Compound & Symmetry & Case & Theory & Cell volume per atom [Å³/atom] & expt. \\
\hline
Ca$_{3}$Ni$_{4}$Cu$_{2}$ & #12 & - & r²SCAN & 18 & - \\
BaNi$_{3}$Se$_{4}$ & #2 & - & r²SCAN & 22 & - \\
La$_{8}$Ni$_{3}$CoO$_{16}$ & #10 & - & r2SCAN+U & 14 & - \\
IrCo2PdGa4 & C2/m & C2/m order & GGA-PBEsol & 13 & - \\
Na$_{3}$AcBi$_{2}$S$_{6}$ & #12 & - & r2SCAN+rVV10 & 25 & - \\
Te$_{8}$S & #5 & - & r²SCAN & 36 & - \\
BaV$_{10}$O$_{15}$ & #64 & - & r2SCAN+U & 11 & volume = 10.47 Å³/atom (diffraction) \\
ScZrIn$_{2}$ & #47 & - & r²SCAN & 22 & - \\
Cu$_{2}$Al & #164 & - & SevenNet-l3i5 (machine-learned potential) & 13 & - \\
CaNi3ZnAl & P2/m & -1% uniaxial strain along [100] & GGA-PBEsol & 14 & - \\
ZrTiSi2 & Pmm2 & at 3 GPa & PET-MAD-S 1.6 (machine-learned potential) & 16 & - \\
InAlGa2As2Sb2 & Pm & - & DFT-LDA & 26 & - \\
Zn$_{3}$GeF$_{8}$ & #8 & - & r²SCAN & 15 & - \\
Eu$_{3}$Ir$_{4}$Ge$_{4}$ & #217 & - & r²SCAN & 20 & - \\
HfTaSi & I4/mmm & - & r²SCAN & 18 & - \\
Sc$_{2}$CuSn & #123 & - & optPBE-vdW & 20 & - \\
TiWN2 & P3m1 & - & r2SCAN+D3(BJ) & 12 & - \\
Tm2S3 & P21/m & - & r²SCAN & 22 & volume = 22.46 Å³/atom (diffraction) \\
Y$_{2}$Zr$_{2}$O$_{7}$ & #12 & - & r²SCAN & 16 & - \\
Ni2WO5 & Cc & - & r2SCAN+U & 11 & - \\
Lu$_{2}$RhIr & #225 & - & DFT-LDA & 18 & - \\
K6Fe2O5 & Cm & +1.6% uniaxial strain along [001] & HSE & 20 & - \\
CaMgPtGa$_{2}$ & #44 & - & r²SCAN & 20 & - \\
Sc$_{3}$GaS & #62 & - & r²SCAN & 20 & - \\